DFT results

Calculations on monoclinic BiSbSe3 (C2/m) with mBEEF yield an electron effective mass of 0.22 m_e.
With DFT-PBEsol, we obtain for hexagonal ZnSc2B6 (P6/mmm) a shear modulus of 159 GPa and a Young's modulus of 374 GPa.
Calculations on rhombohedral CdRb4As2 (R-3m) with PET-OMAD-S+D3(BJ) (machine-learned potential) yield an elastic constant C44 of 5.29 GPa, a Poisson's ratio (Hill average) of 0.298, a longitudinal speed of sound in a polycrystal of 2.711 km/s, a transverse speed of sound in a polycrystal of 1.454 km/s and an elastic Debye temperature of 142.6 K.
With PBEsol+DMFT at 600 K with a fixed double counting, we obtain for Mn2CoGa (Fm-3m) a magnetic ions' share of the states at the poorer edge of the gap by DMFT, taken as 0 if there is no gap or a wide band sets it of 0.00 %.
Calculations on CaTa2O6 (P4/mmm) (on the lattice of SrTa2O6) with HSE06+BSE yield a binding energy of the lowest direct exciton of 0.437 eV, an energy of the lowest bright exciton of 3.743 eV and a refractive index at 589 nm with excitons of 2.285.
With vdW-DF-C09, we obtain for IrSF (P3m1) an elastic constant C13 of 52.79 GPa, an elastic constant C33 of 64.77 GPa, an elastic constant C44 of 34.78 GPa and a Poisson's ratio (Hill average) of 0.274.
With DFT (LDA), we obtain for B2PN (Amm2) a calculated band gap of 0.34 eV.
With DFT-r2SCAN, we obtain for monoclinic Al5Co2Ru3 (P2/m) a formation energy of -0.66 eV/atom.
Calculations on orthorhombic SnSr2 (Pnma) (absolute temperature 600 K) with DFT-r2SCAN yield a median free path (heat carriers) of 5.6 nm, a median speed (heat carriers) of 1.6 km/s and a median lifetime (heat carriers) of 3.3 ps.
With r2SCAN+rVV10, we obtain for cubic InScCs2I6 (Fm-3m) a distance to the next valence band of 1.09 eV.
In experiments on C2H6Zn (P21/c), the volume is 10.61 Å³/atom (150 K, diffraction). With rVV10, we obtain for C2H6Zn (P21/c) a volume of 9.6 Å³/atom.
With Eliashberg theory (on r2SCAN's linear response, with PBEsol's spin-orbit correction), we obtain for TaSe (R-3m) a Sommerfeld coefficient γ in r2SCAN, with any correction for spin-orbit coupling of 1.92 mJ/(mol K²), a superconducting temperature by anisotropic Eliashberg theory in r2SCAN, with any correction for spin-orbit coupling of 0.1 K, an electron-phonon coupling λ of 0.40, a superconducting temperature by isotropic Eliashberg theory in r2SCAN, with any correction for spin-orbit coupling of 0.1 K, a London penetration depth without defects in r2SCAN, with any correction for spin-orbit coupling of 146 nm and a coherence length without defects in r2SCAN, with any correction for spin-orbit coupling of 2483 nm.
With DFT-r2SCAN, we obtain for monoclinic ZrHfSr2P4 (P2/m) a bulk modulus of 82 GPa.
Calculations on the O–B complex (O_N–B_Al) in 2H-aluminum nitride with DFT-HSE06 yield a transition level above valence band (+1/0) of 4.75 eV, a transition level below conduction band (+1/0) of 0.85 eV, a transition level above valence band (0/-1) of 5.07 eV and a transition level below conduction band (0/-1) of 0.53 eV.
With DFT-r2SCAN, we obtain for CoGa2Al6 (P-62m) a volume of 15.6 Å³/atom.
Calculations on cubic Mo2MgO4 (Fd-3m) (P = 3 GPa) with BLYP yield a density of states within about 0.4 eV of the Fermi level of 0.526 states/eV per atom.
With r2SCAN+rVV10 and r2SCAN, we obtain for KLaSiS4 (P21) (remark: signs depend on the cell's orientation) a piezoelectric stress coefficient (e34) of -0.04 C/m² and a piezoelectric stress coefficient (e36) of 0.04 C/m².
With r2SCAN+SOC, we obtain for orthorhombic RhNiVNb (Pmmm) an orbital moments (spins along a, V) of -0.008 μB and an orbital moments (spins along b, V) of -0.015 μB.
With DFT-r2SCAN, we obtain for orthorhombic calcium zirconate (Cmcm) (absolute temperature 600 K) a lattice thermal conductivity within one 100 nm grain (a) of 5.2 W/(m K), a lattice thermal conductivity within one 100 nm grain (b) of 1.7 W/(m K) and a lattice thermal conductivity within one 100 nm grain (c) of 2.8 W/(m K).
Calculations on the a-Al0.9Ta0.1O1.6/gallium nitride interface with r2SCAN with hybrid band edges (remark: a learned potential made the glass; this method failed a lab check: barrier for electrons) yield an electron barrier of 2.459 eV.
Calculations on orthorhombic MnSrBaTe3 (Pnma) with r2SCAN+rVV10 yield a sizes of spin moments (with spin-orbit coupling, Mn) of 4.29 μB.
Calculations on rhombohedral SnRaF6 (R-3) with DFT-PBEsol yield a shear modulus (Hill average) of 21.84 GPa, a Young's modulus (Hill average) of 53.59 GPa, an elastic constant C11 of 63.70 GPa, an elastic constant C12 of 13.56 GPa and an elastic constant C13 of 11.78 GPa.
With r2SCAN+U+rVV10, we obtain for InCrCl6 (C2) (at 600 K) a median speed (heat carriers along the worst direction) of 1.3 km/s and a median lifetime (heat carriers along the worst direction) of 9.1 ps.
Calculations on interstitial H in Hg3Se2Cl2 (I213) with r2SCAN+rVV10 with HSE06 band edges yield a zero phonon line (hole capture at charge -1) of 2.01 eV, a relaxation energy (hole capture at charge -1) of 0.94 eV, a mean phonon energy (hole capture at charge -1) of 23 meV, a classical barrier to nonradiative capture (hole capture at charge -1) of 0.30 eV, an emission peak if radiative (hole capture at charge -1) of 1.07 eV and an emission width at 300 K (hole capture at charge -1) of 0.54 eV.